Simulation summary

Crystal  Symmetry  Theory  Remark  Result  lab value
Na$_{3}$Mo$_{2}$Br$_{9}$  P1  r²SCAN+rVV10  -  highest magnetic moment on any atom 1.94 μB; μ_0M_s 0.00 T  -
CuCl$_{2}$ (copper dichloride)  I4$_{1}$/a  r²SCAN+rVV10  -  highest magnetic moment on any atom 0.58 μB; μ_0M_s 0.19 T; E(lowest non-FM order) − E(FM) 4 meV per magnetic atom  CuCl2 (C2/m): ordered moment 0.5 μB (for Cu, at 2 K, by neutron diffraction, on a powder)
V$_{2}$F$_{5}$  C2  r²SCAN+U  the magnetic order is undecided  highest magnetic moment on any atom 1.96 μB; μ_0M_s 0.69 T; magnitude of the spin polarisation of the Fermi-level density of states 100 %; E(lowest non-FM order) − E(FM) 2.7 meV per magnetic atom  -
LaCu$_{3}$V$_{4}$O$_{12}$  Im-3  r²SCAN  -  highest magnetic moment on any atom 0.87 μB; μ_0M_s 0.12 T; magnitude of the spin polarisation of the Fermi-level density of states 100 %  -
NiPI$_{7}$  P6$_{3}$  r²SCAN  -  highest magnetic moment on any atom 1.43 μB; μ_0M_s 0.06 T; E(lowest non-FM order) − E(FM) 0.0 meV per magnetic atom  -
CuNiO$_{2}$  P4/mmm  r²SCAN+U  -  highest magnetic moment on any atom 1.67 μB; μ_0M_s 0.00 T; magnitude of the spin polarisation of the Fermi-level density of states 0.0 %; E(lowest non-FM order) − E(FM) -72 meV per magnetic atom  -
RbMn$_{2}$SbO  I4mm  r²SCAN  -  highest magnetic moment on any atom 3.65 μB; μ_0M_s 0.00 T; magnitude of the spin polarisation of the Fermi-level density of states 0.0 %; E(lowest non-FM order) − E(FM) -336.3 meV per magnetic atom  -
AgMoO$_{2}$F$_{4}$  P-1  HSE  -  highest magnetic moment on any atom 0.61 μB; μ_0M_s 0.00 T  -
ThU2O6  Immm  r²SCAN  -  highest magnetic moment on any atom 1.67 μB; μ_0M_s 0.00 T  -
BaNi$_{2}$V$_{2}$O$_{8}$ (barium nickel vanadate)  R-3  GGA-PBEsol  -  highest magnetic moment on any atom 1.34 μB; μ_0M_s 0.00 T; E(lowest non-FM order) − E(FM) -127 meV per magnetic atom  ordered moment 1.55 μB (for Ni, at 8 K, by neutron diffraction, on a powder)
Fe$_{7}$(AsO$_{4}$)$_{6}$  P-1  r²SCAN+U  -  highest magnetic moment on any atom 3.95 μB; μ_0M_s 0.00 T; E(lowest non-FM order) − E(FM) -22 meV per magnetic atom  -
Fe$_{6}$Ge$_{2}$P  P-62m  r²SCAN  -  highest magnetic moment on any atom 2.57 μB; μ_0M_s 1.37 T; magnitude of the spin polarisation of the Fermi-level density of states 35 %; E(lowest non-FM order) − E(FM) 34 meV per magnetic atom  -
LiNiO$_{2}$ (lithium nickel dioxide)  P2$_{1}$/c  r²SCAN+U  -  highest magnetic moment on any atom 0.97 μB; μ_0M_s 0.00 T  -
Ti$_{3}$MoB$_{2}$  Amm2  r²SCAN  the magnetic order is undecided  highest magnetic moment on any atom 0.20 μB; μ_0M_s 0.10 T; magnitude of the spin polarisation of the Fermi-level density of states 0.0 %; E(lowest non-FM order) − E(FM) 0.1 meV per magnetic atom  -
Ti$_{3}$HgN  Pm-3m  r²SCAN  the magnetic order is undecided  highest magnetic moment on any atom 0.32 μB; μ_0M_s 0.23 T; magnitude of the spin polarisation of the Fermi-level density of states 17 %; E(lowest non-FM order) − E(FM) 3 meV per magnetic atom  -
MoCo2Al2Ge3  P-1  r²SCAN  -  highest magnetic moment on any atom 0.77 μB; μ_0M_s 0.12 T; magnitude of the spin polarisation of the Fermi-level density of states 19 %; E(lowest non-FM order) − E(FM) 9 meV per magnetic atom  -
LiCo2RhO6  R3  r²SCAN  -  highest magnetic moment on any atom 0.43 μB; μ_0M_s 0.26 T; magnitude of the spin polarisation of the Fermi-level density of states 100 %; E(lowest non-FM order) − E(FM) 9 meV per magnetic atom  -
BaCrSe$_{2}$  P4/nmm  GGA-PBE  -  highest magnetic moment on any atom 3.30 μB; μ_0M_s 0.00 T; magnitude of the spin polarisation of the Fermi-level density of states 0.0 %; E(lowest non-FM order) − E(FM) -5 meV per magnetic atom  -
Cs$_{3}$CrMoF$_{9}$  R3m  GGA-PBE  -  highest magnetic moment on any atom 1.97 μB; μ_0M_s 0.00 T  -
MnRhZn  I4mm  r²SCAN  -  highest magnetic moment on any atom 3.90 μB; μ_0M_s 0.00 T; magnitude of the spin polarisation of the Fermi-level density of states 0.0 %; E(lowest non-FM order) − E(FM) -7.5 meV per magnetic atom  -
UPt$_{2}$Ge$_{2}$  P4/nmm  r²SCAN  -  highest magnetic moment on any atom 2.57 μB; μ_0M_s 0.00 T; magnitude of the spin polarisation of the Fermi-level density of states 0.0 %; E(lowest non-FM order) − E(FM) -126 meV per magnetic atom  -
K2MnPt3Se6  R-3m  r²SCAN+rVV10  -  highest magnetic moment on any atom 3.31 μB; μ_0M_s 0.00 T; E(lowest non-FM order) − E(FM) -14 meV per magnetic atom  -
SrNi$_{12}$  I4/mmm  r²SCAN  -  highest magnetic moment on any atom 0.82 μB; μ_0M_s 0.58 T; magnitude of the spin polarisation of the Fermi-level density of states 76 %; E(lowest non-FM order) − E(FM) 81 meV per magnetic atom  -
RaMn2OsO6  P1  r²SCAN  -  highest magnetic moment on any atom 3.29 μB; μ_0M_s 0.00 T  -